First-principles data

La6Te4SO (space group C2/m) (at 8 GPa) was studied in r²SCAN (remark: without LO-TO splitting), where its highest optical phonon frequency at Γ equals 307 cm^-1.
MoCoMn2O6 (space group R3) was studied in GGA-PBEsol (remark: without LO-TO splitting), where its highest optical phonon frequency at Γ equals 663 cm^-1.
In5NP4 (space group R3m) (+3% uniaxial strain along [0001], other dimensions held) was studied in r²SCAN (remark: without LO-TO splitting), where its highest optical phonon frequency at Γ equals 484 cm^-1.
Within HSE, Nb3Ta4 (space group P6/mmm) (-1.2% biaxial strain in the (0001) plane) (remark: without LO-TO splitting) is found to have a highest optical phonon frequency at Γ of 335 cm^-1.
Within r²SCAN, RuScSrO6 (space group P312) (remark: without LO-TO splitting) is found to have a highest optical phonon frequency at Γ of 723 cm^-1.
Within GGA-PBEsol, Cs2PF6 (space group Fm-3m) (remark: without LO-TO splitting) is found to have a highest optical phonon frequency at Γ of 513 cm^-1.
Within r²SCAN, AlSbO4 (space group I41md) (remark: without LO-TO splitting) is found to have a highest optical phonon frequency at Γ of 828 cm^-1.
Within r2SCAN+rVV10, Ca2SrBaSb2O (space group I4mm) (remark: without LO-TO splitting) is found to have a highest optical phonon frequency at Γ of 305 cm^-1.
Within GGA-PBEsol, TlAgSSe (space group I212121) (remark: without LO-TO splitting) is found to have a highest optical phonon frequency at Γ of 259 cm^-1.
Within PET-OMat-S (machine-learned potential), Zn4Nb (space group R-3m) (remark: without LO-TO splitting) is found to have a highest optical phonon frequency at Γ of 204 cm^-1.
Within SevenNet-l3i5 (machine-learned potential), CrTi4 (space group I4/m) (remark: without LO-TO splitting) is found to have a highest optical phonon frequency at Γ of 214 cm^-1.
Sn3Pd2RhYLa2 (space group Amm2) was studied in GGA-PBEsol (remark: without LO-TO splitting), where its highest optical phonon frequency at Γ equals 196 cm^-1.
Within r2SCAN+D3(BJ), cinnabar (HgS) (space group P3221) (+2.25% shear strain between [0001] and [1-100]) (remark: without LO-TO splitting) is found to have a highest optical phonon frequency at Γ of 346 cm^-1. Experiment gives unstrained HgS (P3121) a highest zone-centre phonon of 342 cm⁻¹ (Raman and infrared spectroscopy).
Tl2MgCaBrCl5 (space group P1) was studied in r²SCAN (remark: doubtful; without LO-TO splitting), where its highest optical phonon frequency at Γ equals 281 cm^-1.
AuYBa2O6 (space group Fm-3m) was studied in r²SCAN (remark: without LO-TO splitting), where its highest optical phonon frequency at Γ equals 728 cm^-1.
Within r2SCAN+U, K3MoF6 (space group Fm-3m) (remark: has imaginary modes; without LO-TO splitting) is found to have a highest optical phonon frequency at Γ of 556 cm^-1.